B20 PtAl (P2_13), +2.25% shear strain between [110] and [001] / r2SCAN (remark: without LO-TO splitting) / highest Γ-point phonon frequency 345 1/cm
Ba2SrRuO6 (I4/m), -1% biaxial strain in the (001) plane / PET-OMat-S (machine-learned potential) (remark: not the ground state; without LO-TO splitting) / highest Γ-point phonon frequency 699 1/cm
ordered Hf0.5Ti0.5TaO4 (P2/m), at 2.5 GPa / r2SCAN / density of states within about 0.4 eV of the Fermi energy 0.291 states/eV per atom / spin polarisation in the vicinity of the Fermi level 68.25 % / largest local spin magnetic moment μ_spin 0.906 Bohr magnetons
C (Fd-3m), As on C's site next to a vacancy of C / HSE06 / trap level E_t − E_v (0/+1) 0.57 eV / trap depth E_c − E_t (0/+1) 4.73 eV / trap level E_t − E_v (−1/0) 1.34 eV / trap depth E_c − E_t (−1/0) 3.96 eV
AlxGa1−xSb (x = 0.8125)–In0.6875Ga0.3125As0.5625Sb0.4375 heterointerface on a (110) GaSb substrate / HSE06+SOC / ΔE_c (In0.6875Ga0.3125As0.5625Sb0.4375 relative to Al0.8125Ga0.1875Sb) -1.103 eV / ΔE_v (Al0.8125Ga0.1875Sb relative to In0.6875Ga0.3125As0.5625Sb0.4375) -0.072 eV / theoretical band gap E_g of Al0.8125Ga0.1875Sb 1.359 eV / theoretical band gap E_g of In0.6875Ga0.3125As0.5625Sb0.4375 0.184 eV
SrCaPdPt (Amm2) / r2SCAN (remark: metallic, and in good metals electrons carry most of the heat) / bulk modulus divided by modulus of rigidity 2.14 / longitudinal sound velocity v_L 3.47 km/s / S-wave velocity V_S 1.86 km/s / mean sound velocity v_m 2.08 km/s / Debye characteristic temperature 212 K / minimum lattice thermal conductivity 0.47 W/m·K
Ba2Np2O7 (Imma) / r2SCAN / E_above_hull 12 meV/atom / E_coh 6.33 eV/atom / ρ_calc 7.61 g/cm3 / formation enthalpy with spin-orbit coupling -3.387 eV/atom
BaSrMgAs2 (Cm) / MN15-L / directional harmonic mean hole mass ⟨1/m_h*⟩⁻¹ 0.542 mₑ
CaLa3Sn2 (Ibam) / r2SCAN / shear modulus μ 26.5 GPa / Young's modulus 66.4 GPa / Poisson ratio (ν) 0.25 / ρ_calc 5.65 g/cm3 / bulk modulus B 44.3 GPa / universal anisotropy factor A_U 0.40
amorphous O-Ta (28.6 at.% Ta, balance O), aluminum-for-tantalum substitution (AlTa) / HSE06 (remark: this method missed its lab check; a learned potential made the glass) / standard deviation over sites of the vertical charge transition level above the VBM, charge -1 to -2 0.32 eV
Rb2LiNpS4 (P2/m) / r2SCAN+rVV10 / E_above_hull 99 meV/atom / E_coh 4.07 eV/atom / ρ_calc 4.39 g/cm3 / formation enthalpy with spin-orbit coupling -1.517 eV/atom
LaGaO3 (Pm-3m) / rev-vdW-DF2 / cell volume per atom 11.8 Å³ per atom [measured: LaGaO3 (Pnma): volume = 11.74 Å³/atom (diffraction)]
Mg6IrBi2 (Immm) / r2SCAN+rVV10 / unscreened Drude plasma energy 3.13 eV / smallest principal Drude plasma energy ħω_p 2.79 eV / lowest plasmon excitation energy 12.57 eV / solar absorptance α_s (opaque) 54 % / T_lum (film thickness 10 nm) 35 % / spectral width of the hyperbolic regime 0.00 eV
TaPd9Zn2 (P4/mmm) / r2SCAN / number of 5d electrons per tantalum atom in filled states 3.6 / Ta 5d-band center vs. E_F (occupied states) -3.40 eV / number of 4d electrons per palladium atom in filled states 9.3 / Pd 4d-band center vs. E_F (occupied states) -2.81 eV / number of 3d electrons per zinc atom in filled states 10 / Zn 3d-band center vs. E_F (occupied states) -6.86 eV
CaCuAsF (P4/nmm) / PBEsol+U / theoretical E_g 0.00 eV
BiGaO3 (Cm) / LDA (remark: doubtful: the cell is unstable against strain in DFT) / Hill shear modulus 43.99 GPa / VRH Young's modulus 118.0 GPa / Hill-averaged Poisson ratio 0.342 / v_L (polycrystal) 4.595 km/s / transverse sound velocity v_t of the polycrystalline aggregate 2.254 km/s / Debye temperature (elastic) 324.5 K
Ti3Nb3Sb2 (R32) / r2SCAN / net magnetic moment μ 0.00 μ_B/atom
amorphous Ga24Sb18Se58 / r2SCAN+rVV10 (remark: a learned potential made the glass; this method failed its lab check; its conductivities tend to be low) / thermal conductivity at 600 K from Allen-Feldman theory 0.188 W/m·K
film of FeAl3Si2(110) on cubic CuI(110), coincidence cell 2 / r2SCAN+rVV10 (remark: this method failed a lab check: work of separation) / work of interfacial separation 1.01 J m-2
K2Cu2AuI6 (C2/m) / r2SCAN+rVV10 / formation energy -0.63 eV/atom
K3(CO3)2 (Pnnm) / HSE06 / theoretical bandgap E_g for a single spin orientation 6.64 eV
L12 Ni3Mn (Pm-3m), on the lattice of Ni3Pd / PET-OMat-S (machine-learned potential) (remark: without LO-TO splitting) / highest Γ-point phonon frequency 251 1/cm
MnCoGe (Ima2) / r2SCAN / number of 4p electrons per germanium atom in filled states 3.3 / Ge 4p-band center vs. E_F (occupied states) -4.36 eV
Hg3AlSn2F9(11-2) (C2/m) / r2SCAN (remark: perhaps lowered by a distortion) / surface energy γ 0.19 J m-2